According to r2SCAN+SOC, Y2ZnGa3Al4 (space group P-4m2) has a volume of 18.9 Å^3/atom.
At the DFT (r2SCAN) level, MgNb3Se6 (space group P6322) shows a volume of 21.5 Å^3/atom.
According to r2SCAN+SOC, SnSi5N8 (space group Pm, no. 6) has a volume of 11.3 Å^3/atom.
According to DFT (r2SCAN), Ca2MgPt3 (space group R-3m, no. 166) has a volume of 19.1 Å^3/atom.
According to DFT (r2SCAN), Sc4Au2ZnGa (space group R-3m) has a volume of 19.1 Å^3/atom.
According to hybrid DFT (HSE06), Ag15P4S16Cl3 (space group I-43d, no. 220) (+1.5% biaxial strain in the (110) plane) has a volume of 22.5 Å^3/atom. When unstrained Ag15P4S16Cl3 (I-43d) is measured, the volume is 21.49 Å³/atom (diffraction).
At the DFT (r2SCAN) level, Ba3Ru2O10 (space group P-1, no. 2) shows a volume of 15.3 Å^3/atom.
At the DFT-PBEsol level, Ag3Pd2Sn (space group C2) (at 2.5 GPa) shows a volume of 16.3 Å^3/atom.
At the PET-OMAD-S+D3(BJ) (machine-learned potential) level, C4S6 (space group P21/c, no. 14) (at 6 GPa) shows a volume of 13.9 Å^3/atom.
According to DFT (r2SCAN), CuZnF5 (space group P21/c, no. 14) has a volume of 11.5 Å^3/atom.
According to MACE-MPA-0 (machine-learned potential), BaRuCoAs2 (space group I-4m2) has a volume of 21.3 Å^3/atom.
At the DFT (r2SCAN) level, Zr12In3Bi (space group Pmmm) shows a volume of 22.7 Å^3/atom.
According to DFT (r2SCAN), CaMgP (space group I4/mmm, no. 139) has a volume of 21.2 Å^3/atom.
At the DFT (r2SCAN) level, Ta2VW5 (space group I4/mmm, no. 139) shows a volume of 16.0 Å^3/atom.
At the DFT (r2SCAN) level, CsO (space group Cmce, no. 64) (+2.25% uniaxial strain along [010]) shows a volume of 26.5 Å^3/atom. Experiment gives unstrained CsO (Immm) a volume of 26.11 Å³/atom (diffraction).
At the DFT (r2SCAN) level, Ti7Sn4 (space group P63/mmc) shows a volume of 19.1 Å^3/atom.
At the DFT (r2SCAN) level, Y4PSe2O (space group P2/m) shows a volume of 21.1 Å^3/atom.
At the DFT (r2SCAN) level, Gd3KNa2S6 (space group C2/m, no. 12) shows a volume of 24.5 Å^3/atom.
At the MACE-MPA-0 (machine-learned potential) level, CaTaNi6 (space group P4/mmm) shows a volume of 13.3 Å^3/atom.
At the r2SCAN+rVV10 level, C16H16FN3O4 (space group P-1, no. 2) shows a volume of 8.9 Å^3/atom.
At the DFT-PBEsol level, MgScAlO4 (space group Imma, no. 74) shows a volume of 10.7 Å^3/atom.
According to DFT (r2SCAN), LaSc2NiIr2Sn3 (space group Amm2, no. 38) has a volume of 19.9 Å^3/atom.
According to DFT-PBEsol, CaPdP2O6 (space group R3, no. 146) has a volume of 15.1 Å^3/atom.
According to DFT (r2SCAN), Zr2FeAs (space group P21/m, no. 11) has a volume of 18.2 Å^3/atom.
According to PET-MAD-S 1.6 (machine-learned potential), TaV7 (space group I4/mmm) has a volume of 14.2 Å^3/atom.
According to MACE-MPA-0 (machine-learned potential), Fe3Cu5 (space group P2/m, no. 10) (at 16 GPa) has a volume of 11.0 Å^3/atom.
According to DFT (r2SCAN), Mn9Fe2N8 (space group C2/m, no. 12) has a volume of 10.0 Å^3/atom.
At the PET-OMat-S (machine-learned potential) level, RbMgAsCl6 (space group P312, no. 149) shows a volume of 30.9 Å^3/atom.
At the r2SCAN+rVV10 level, C14H24LiP (space group P-1) shows a volume of 8.4 Å^3/atom.
According to DFT (r2SCAN), Ni4Pd3Cu (space group R-3m, no. 166) has a volume of 12.6 Å^3/atom.
At the DFT (r2SCAN) level, KIn3 (space group Cmcm) shows a volume of 29.6 Å^3/atom.
According to SCAN+rVV10, InB4N5 (space group Imm2, no. 44) (at 3 GPa) has a volume of 7.2 Å^3/atom.